## SrAuO2 (R-3m)
hybrid DFT (HSE06) results
mean atomic volume: 20.0 Å^3/atom

## PtZn7 (Fm-3m), +0.5% biaxial strain in the (110) plane
DFT-PBEsol results
remark: doubtful: the k-mesh, or the interpolation on it, may be too coarse
mean atomic volume: 13.9 Å^3/atom

## ErTi2Ga4 (I4/mmm, no. 139)
DFT-PBEsol results
mean atomic volume: 17.1 Å^3/atom
lab value: volume 17.57 Å³/atom (diffraction)

## ScSnTe (P4/nmm, no. 129)
DFT (LDA) results
mean atomic volume: 23.3 Å^3/atom

## Mg2Ir2Ge (P4/mbm, no. 127)
DFT (r2SCAN) results
mean atomic volume: 16.8 Å^3/atom

## C16H22Br6F2Sb2Sn (P-1)
r2SCAN+D3(BJ) results
mean atomic volume: 14.1 Å^3/atom

## Sc3Se2S (Immm, no. 71)
DFT (r2SCAN) results
mean atomic volume: 19.5 Å^3/atom

## LaTi2FeO6 (R3, no. 146)
DFT (r2SCAN) results
mean atomic volume: 11.4 Å^3/atom

## SrO (Pm-3m, no. 221), pressure: 10 GPa
hybrid DFT (HSE06) results
mean atomic volume: 13.8 Å^3/atom
lab value: SrO (Fm-3m) at ambient pressure: volume 17.18 Å³/atom (diffraction)

## LiS (I4/mmm)
hybrid DFT (HSE06) results
mean atomic volume: 20.7 Å^3/atom

## C16H16CuO4 (P-1)
r2SCAN+rVV10 results
mean atomic volume: 9.2 Å^3/atom

## Zr3V3C2N4 (P3m1)
N12 results
mean atomic volume: 10.2 Å^3/atom

## NaCr4Rh(CO)20(C2HNF2)3(CN)F2 (P1, no. 1)
r2SCAN+rVV10 results
mean atomic volume: 13.0 Å^3/atom

## IrNi7 (Fm-3m, no. 225)
PET-OMat-S (machine-learned potential) results
mean atomic volume: 11.4 Å^3/atom

## KCaMnCl6 (C2/c, no. 15)
r2SCAN+U+rVV10 results
mean atomic volume: 28.1 Å^3/atom

## Sr3ZnAs2O9 (P-3m1, no. 164)
r2SCANh results
mean atomic volume: 11.3 Å^3/atom

## CuGaCl4 (I-4)
optB88-vdW results
remark: doubtful: it relaxed to a cell whose proportions differ from the given one's by over 8%
mean atomic volume: 24.0 Å^3/atom
lab value: CuGaCl4 (P-42c): volume 24.90 Å³/atom (288 K, diffraction)

## ScTi2PtN (I4/mcm, no. 140)
DFT (r2SCAN) results
mean atomic volume: 14.4 Å^3/atom

## Li3V5O8 (R-3m, no. 166)
DFT (r2SCAN) results
mean atomic volume: 8.9 Å^3/atom

## Al4Si2C5 (R-3m, no. 166)
r2SCAN+rVV10 results
mean atomic volume: 10.8 Å^3/atom

## Zr0.25Cr0.75B2 (P6/mmm, no. 191), substitutionally disordered alloy
DFT (r2SCAN) results
mean atomic volume: 8.6 Å^3/atom

## L12 AuAg3
DFT-PBEsol results
mean atomic volume: 16.7 Å^3/atom

## Co16MoO4(TeO6)4(TeO3)3 (P1, no. 1)
r2SCAN+U+rVV10 results
mean atomic volume: 12.2 Å^3/atom

## colquiriite-type LiCaNiF6
r2SCAN+U results
mean atomic volume: 12.1 Å^3/atom

## Sr4CaO5 (I4/m, no. 87)
hybrid DFT (HSE06) results
mean atomic volume: 16.5 Å^3/atom

## Hf3VP4 (P3m1, no. 156)
DFT (r2SCAN) results
mean atomic volume: 17.2 Å^3/atom

## BaLa5Ga3 (P4bm)
DFT (r2SCAN) results
mean atomic volume: 33.9 Å^3/atom

## Nb6GaAl (Pm-3, no. 200)
DFT (r2SCAN) results
mean atomic volume: 17.3 Å^3/atom

## BaSrCuGe3 (Fmmm, no. 69)
DFT (r2SCAN) results
mean atomic volume: 25.3 Å^3/atom

## Y13Ag2 (P-1, no. 2)
DFT (r2SCAN) results
mean atomic volume: 30.7 Å^3/atom

## Ag2PdO2 (Immm, no. 71)
r2SCANh results
mean atomic volume: 13.6 Å^3/atom
lab value: volume 13.56 Å³/atom (diffraction)

## ZnCdSe2 (P3m1), 2 + 2 superlattice
DFT (r2SCAN) results
mean atomic volume: 25.7 Å^3/atom